Computed values

crystal	space group	case	measured	functional	volume [Å³ per atom]
Sc3AuN	Imma, no. 74	-	-	r²SCAN	16.8
SnTe	F-43m	-	SnTe (Fm-3m): volume 31.45 Å³/atom (diffraction)	r2SCAN+rVV10	45.1
Ag2Mn2AlS6	C2/m	-	-	r²SCAN	18.5
Zr$_{8}$Co$_{3}$Cu	C222, orthorhombic	-	-	r²SCAN	18.6
RuCoAl	Cmcm, orthorhombic	biaxially strained by -1.6% in the (001) plane	-	HSE	12.9
ordered RuGe$_{0.25}$Si$_{0.75}$	R3, rhombohedral	-	-	r²SCAN	13.3
ordered In$_{0.25}$Al$_{0.75}$Sb$_{0.5}$As$_{0.5}$	Cm, monoclinic	biaxially strained by +0.8% in the (010) plane	-	r²SCAN	27.7
stannite-type Cu$_{2}$ZnSiTe$_{4}$	-	biaxially strained by +1.6% in the (001) plane	-	r²SCAN	26.9
ordered NiSn$_{1.25}$Ge$_{0.75}$	P$\bar{4}$3m, cubic	uniaxial [001] strain of +0.8%	-	PET-OMat-S (machine-learned potential)	19.0
La$_{2}$Zn$_{2}$PSbO$_{2}$	P4mm, tetragonal	uniaxial [100] strain of -1.5%	-	r²SCAN	19.6
LaZrSbO$_{6}$	P312, trigonal	-	-	r²SCAN	14.5
Mn$_{4}$GaSn$_{3}$	R3, rhombohedral	-	-	GGA-PBEsol	15.7
NiRu$_{3}$Rh$_{2}$	P$\bar{1}$, triclinic	-	-	r²SCAN	13.1
Zr$_{4}$GaC$_{3}$	P6$_{3}$/mmc, hexagonal	-	-	r²SCAN	15.1
MnPt$_{2}$Zn	Pmmm, orthorhombic	-	-	r²SCAN	14.4
RhPtZn6	Fmmm	-	-	r²SCAN	13.9
ZrRuP2	P63/mmc	-	-	r2SCAN+rVV10	16.1
Mg5SSeTe3	R3m	-	-	GGA-PBEsol	29.5
V0.25Ti0.75O2	C2/m	random alloy	-	r2SCAN+U	11.8
ordered Si$_{0.5}$Ge$_{0.5}$	P$\bar{6}$m2, hexagonal	biaxially strained by -1.5% in the (10$\bar{1}$0) plane	-	GGA-PBEsol	20.9
C$_{16}$H$_{14}$O$_{4}$S	P$\bar{1}$, triclinic	-	-	r2SCAN+rVV10	10.0
ZrFe$_{4}$P$_{2}$	P4$_{2}$/mnm, tetragonal	-	-	r²SCAN	12.8
Mn5Si3O12	Ia-3d	-	volume 10.40 Å³/atom (diffraction)	LAK	10.5
Hf$_{2}$RhCu$_{3}$Al$_{2}$	P3m1, trigonal	-	-	GGA-PBEsol	15.2